Computed values

ordered Cd0.5Hg0.5S (space group P-4m2); PBEsol; mode-averaged Grüneisen parameter at T = 300 K: 0.368; isobaric heat capacity C_p at T = 300 K: 46.64 J/(mol K); entropy (298.15 K): 79.86 J/(mol K)
metacinnabar (HgS); PBEsol; mode-averaged Grüneisen parameter at T = 300 K: 0.338; isobaric heat capacity C_p at T = 300 K: 47.00 J/(mol K); entropy (298.15 K): 87.48 J/(mol K) [measured: heat capacity = 48.8 J/(mol K) (sphalerite, 300 K), standard entropy = 83.3 J/(mol K) (β (metacinnabar, zincblende), 298 K)]
cubic BaCl2; PBEsol; mode-averaged Grüneisen parameter at T = 300 K: 1.732; isobaric heat capacity C_p at T = 300 K: 74.94 J/(mol K); entropy (298.15 K): 122.01 J/(mol K) [measured: BaCl2 (Pnma): heat capacity = 75.14 J/(mol K), standard entropy = 123.7 J/(mol K) (298.15 K, evaluated compilation)]
rocksalt BaSe, external pressure of 3 GPa; PBEsol; mode-averaged Grüneisen parameter at T = 300 K: 1.256; isobaric heat capacity C_p at T = 300 K: 49.28 J/(mol K); entropy (298.15 K): 87.16 J/(mol K) [measured: BaSe (Fm-3m) at ambient pressure: standard entropy = 89.6 J/(mol K) (298 K)]